Calculated properties

- Ag2LiSbTe4 (I-42m): MACE-MPA-0 (machine-learned potential) average volume per atom 34.0 A^3/atom
- K3Fe2(PO4)3 (C2/c): r2SCAN+U average volume per atom 14.2 A^3/atom
- MgCdZn4Se2Te4 (C222): HSE06 average volume per atom 28.6 A^3/atom
- MnSn3Br6Cl2 (C2/m): r2SCAN+U+rVV10 average volume per atom 31.3 A^3/atom
- MgCd4SSe4 (R3m): LDA average volume per atom 26.6 A^3/atom
- Mn2FeNi (Pmm2), 4 GPa: MEAM (force field) average volume per atom 11.6 A^3/atom
- Bi-IV (Cmce): PBEsol average volume per atom 30.9 A^3/atom [measured: Bi (R-3m): volume 35.38 Å³/atom (diffraction)]
- Sc5Al3N8 (Pmmm): r2SCAN average volume per atom 10.3 A^3/atom
- InGeP (P63mc): PBEsol average volume per atom 20.9 A^3/atom
- Ra2LaRuO6 (Fm-3m): HSE06 (remark: not the ground state) average volume per atom 16.0 A^3/atom
- VCo3 (P63/mmc): PBE average volume per atom 10.8 A^3/atom [measured: VCo3 (P6/mmm): volume 11.21 Å³/atom (diffraction)]
- SnSiO4 (Cmmm): SevenNet-l3i5 (machine-learned potential) average volume per atom 10.1 A^3/atom
- NaPaPuS4 (Imma): r2SCAN+rVV10 average volume per atom 28.1 A^3/atom
- Ti4C3N (Pm-3m): HSE06 average volume per atom 9.8 A^3/atom
- Al7As5Sb2 (R3m): PET-OMAD-S+D3(BJ) (machine-learned potential) average volume per atom 23.8 A^3/atom
- TaMn2B4 (Immm): PBEsol average volume per atom 8.6 A^3/atom
- Nb3S4 (P-3m1): r2SCAN+rVV10 average volume per atom 17.1 A^3/atom
- PrNiHg (P-62m): r2SCAN average volume per atom 21.2 A^3/atom
- Al2BP2As (I-4m2): LDA average volume per atom 17.6 A^3/atom
- Mn2GeO4 (manganese orthogermanate) (Fd-3m): r2SCAN+U average volume per atom 11.2 A^3/atom
- MnFeHfN3 (Pmm2): r2SCAN average volume per atom 11.2 A^3/atom
- Ti6C3N2 (C2/m), ε_biax = -1% in the (010) plane: SevenNet-l3i5 (machine-learned potential) average volume per atom 10.8 A^3/atom
- GaAl3P2As2 (Cmm2): GFN1-xTB (tight binding) average volume per atom 21.8 A^3/atom
- Tc7C (P21): r2SCAN average volume per atom 13.2 A^3/atom
- AgZnSn (I4/mmm): r2SCAN average volume per atom 19.8 A^3/atom
- SnGe8C3 (Pmm2): r2SCAN average volume per atom 18.1 A^3/atom
- Gd2O2Te (gadolinium oxytelluride) (I4/mmm): r2SCAN average volume per atom 19.8 A^3/atom [measured: volume 19.67 Å³/atom (diffraction)]
- Cs2LiVS4 (Fddd): r2SCAN+rVV10 average volume per atom 30.0 A^3/atom [measured: volume 29.98 Å³/atom (diffraction)]
- NbPt2SSe5 (P3m1), 2 GPa: rev-vdW-DF2 average volume per atom 20.2 A^3/atom
- Ag2PtHfO5 (P21/m): r2SCAN average volume per atom 13.7 A^3/atom
- Nb2MoRu (P4/mmm): MACE-MPA-0 (machine-learned potential) average volume per atom 16.5 A^3/atom
- Fr2Se2O5 (Cm): r2SCAN+rVV10 average volume per atom 22.0 A^3/atom